DFT results

We ran r2SCAN on Ba2InSbO6 [Fm-3m] and found that its dω/dP of the highest-frequency phonon is 8.1 cm-1/GPa, its mode Grüneisen parameter of the highest-frequency phonon is 1.61, its minimum Grüneisen coefficient of vibrational modes with wavenumbers of at least 50 cm-1 is 0.81 and its bulk modulus (K) is 149 GPa.
When DyPtAs [P63/mmc] is calculated with r2SCAN, the dω/dP of the highest-frequency phonon is 3.2 cm-1/GPa, the mode Grüneisen parameter of the highest-frequency phonon is 1.69, the minimum Grüneisen coefficient of vibrational modes with wavenumbers of at least 50 cm-1 is 1.3 and the bulk modulus (K) is 117 GPa.
When tetragonal Bi2LuO4Cl [P4/mmm] is calculated with r2SCAN, the dω/dP of the highest-frequency phonon is 4.4 cm-1/GPa, the mode Grüneisen parameter of the highest-frequency phonon is 0.56, the minimum Grüneisen coefficient of vibrational modes with wavenumbers of at least 50 cm-1 is 0.3 and the bulk modulus (K) is 72 GPa.
We ran r2SCAN on Sr3YRhO6 [R-3c] and found that its dω/dP of the highest-frequency phonon is 4.7 cm-1/GPa, its mode Grüneisen parameter of the highest-frequency phonon is 0.95, its minimum Grüneisen coefficient of vibrational modes with wavenumbers of at least 50 cm-1 is 0.52 and its bulk modulus (K) is 117 GPa.
When hexagonal RuB [P-6m2] is calculated with r2SCAN, the dω/dP of the highest-frequency phonon is 2.9 cm-1/GPa, the mode Grüneisen parameter of the highest-frequency phonon is 1.70, the minimum Grüneisen coefficient of vibrational modes with wavenumbers of at least 50 cm-1 is 1.7 and the bulk modulus (K) is 322 GPa. As measured, RuB (P-6m2) has a bulk modulus of 261 GPa (powder).
When tetragonal CoTa4P [P4/mcc] is calculated with r2SCAN, the dω/dP of the highest-frequency phonon is 2.4 cm-1/GPa, the mode Grüneisen parameter of the highest-frequency phonon is 1.54, the minimum Grüneisen coefficient of vibrational modes with wavenumbers of at least 50 cm-1 is 0.9 and the bulk modulus (K) is 235 GPa.